lautite (CuAsS): calculated and measured properties

Formation energy
- measured: -64.3 kJ/mol, or -0.222 eV per atom (formation enthalpy, at 298 K, by electromotive force measurements)
- measured: -64.11 kJ/mol, or -0.2215 eV/atom (formation enthalpy, 298 K, EMF with Cu+ solid electrolyte)
- calculated, HSE06+D3: -0.22 eV/atom
- calculated, MACE-MPA-0 (machine-learned potential): -0.18 eV/atom
- calculated, SevenNet-0 (machine-learned potential): -0.179 eV/atom
- calculated, PET-MAD-S 1.6 (machine-learned potential): -0.26 eV/atom
- calculated, r2SCAN+rVV10: -0.236 eV/atom
- calculated, DFT-r2SCAN: -0.245 eV/atom
- calculated, DFT (LDA): -0.242 eV/atom
- calculated, PET-OMAD-S (machine-learned potential): -0.189 eV/atom
- calculated, SG4: -0.138 eV/atom
- calculated, DFT-HSE06: -0.259 eV/atom
- calculated, the RPA on formation and cohesion (on r2SCAN's orbitals): -0.24 eV/atom
- calculated, DFT-PBEsol: -0.188 eV/atom
- calculated, DFT-PBE: -0.182 eV/atom
- calculated, HSEsol: -0.278 eV/atom

Volume
- measured: 19.37 Å³/atom (diffraction)
- measured: 19.35 Å³/atom (298 K, diffraction)
- calculated, PET-OMat-S (machine-learned potential): 19.72 Å³/atom
- calculated, DFT-HSE06: 19.64 Å³/atom
- calculated, DFT-r2SCAN: 19.27 Å³/atom
- calculated, r2SCAN+rVV10: 19.01 Å³/atom
- calculated, DFT-PBEsol: 18.89 Å³/atom
- calculated, MACE-MPA-0 (machine-learned potential): 20.08 Å³/atom
- calculated, RPBE: 21.34 Å³/atom
- calculated, WC: 19.3 Å³/atom
- calculated, SevenNet-l3i5 (machine-learned potential): 19.86 Å³/atom
- calculated, revPBE+D3(BJ): 18.68 Å³/atom
- calculated, SevenNet-0 (machine-learned potential): 19.84 Å³/atom
- calculated, PET-OMAD-S (machine-learned potential): 18.91 Å³/atom
- calculated, DFT-PBE: 19.96 Å³/atom
- calculated, DFT (LDA): 18.41 Å³/atom

Entropy at 300 K
- measured: 109 J/(mol K) (standard entropy, 298 K, EMF with Cu+ solid electrolyte)
- calculated, DFT-PBEsol: 97.59 J/(K mol CuAsS)